Calculated properties

Crystal, Space group, Case, expt., Theory, Remark, Result
Gd2C3, I-43d, -, -, r²SCAN, -, atomic volume 15 Å³/atom
rock salt HfN, Fm-3m, uniaxial [110] strain of +0.8%, -, r²SCAN, without LO-TO splitting, top zone-centre optical mode 495 cm^-1
K2ZnSn, Cmcm, carriers: electrons, -, "PBEsol, with HSE06's band energies", -, "mobility of electrons along the most favourable axis, calculated with full matrix elements 83 cm2/V·s; n-type weighted mobility μ_n(m_d*/m_0)^(3/2) 53 cm2/V·s; τ_m (electrons) 21 fs; magnitude of the Seebeck coefficient at an electron concentration of 10¹⁸ cm⁻³ in that model 480 μV K⁻¹; acoustic phonon contribution to electron resistivity (to the nearest 5%) 0.0 %; m*_DOS (electrons, HSE06 bands) 0.99 m₀"
TlYSe2, I4/mcm, -, -, LDA, doubtful: it includes the strain energy of another functional's geometry, E_form -1.1 eV atom⁻¹
Zr6FeTeS, P-6, -, -, GGA-PBEsol, -, E_form -0.7 eV atom⁻¹
PbInI3, Cmcm, -, -, BEEF-vdW, -, atomic volume 45 Å³/atom
rock salt CaS, -, -, bulk modulus 64 GPa (high-pressure equation of state), "PBEsol, Reuss's bound at 300 K", -, Reuss lower bound on the bulk modulus at T = 300 K from GGA-PBEsol 58.6 GPa
CdI2-type MgBr2, P-3m1, "sheet, 2 layers", -, PBE+D3(BJ), -, cleavage energy 0.2 J m⁻²
Li2MoFeAs2, P-4m2, "double counting: fixed, kelvin: 600", -, PBEsol+DMFT at 600 K with a fixed double counting, -, magnetic-ion contribution to the states at the poorer edge of the DMFT gap (0 if there is no gap or a wide band sets it) 0.0 %
half-Heusler TiNiSi, -, -, -, LDA, without LO-TO splitting, top zone-centre optical mode 351 cm^-1
K2MgGe4, Fddd, -, -, r²SCAN, -, atomic volume 33 Å³/atom
SrCd2Sb2, P-3m1, -, -, r²SCAN, -, largest principal effective mass of holes 0.50 m₀; splitting between the top two valence bands at the VBM 0.00 eV; minimum CB to CB+1 separation ΔE_min around the CBM 0.67 eV; minimum energy spacing between the highest and second-highest valence bands near the band edge 0.00 eV; energy separation between the CBM and the opposite-spin conduction band edge 0.00 eV; energy separation between the VBM and the opposite-spin valence band edge 0.00 eV
KCuTe, P63/mmc, -, -, HSE06, -, E_form -0.8 eV atom⁻¹
KCr2F6, Fdd2, -, -, r2SCAN+U, -, atomic volume 16 Å³/atom
La2Ni15Rh2, R-3m, -, -, r²SCAN, -, ρ 9.08 g/cc; energy relative to the most stable decomposition products 46 meV atom⁻¹; cohesive energy per atom 4.80 eV atom⁻¹; DOS at the Fermi level 0.96 per eV per atom
Rb2Lu2HfO6, Cm, -, -, r2SCAN+rVV10, -, ε(0) 12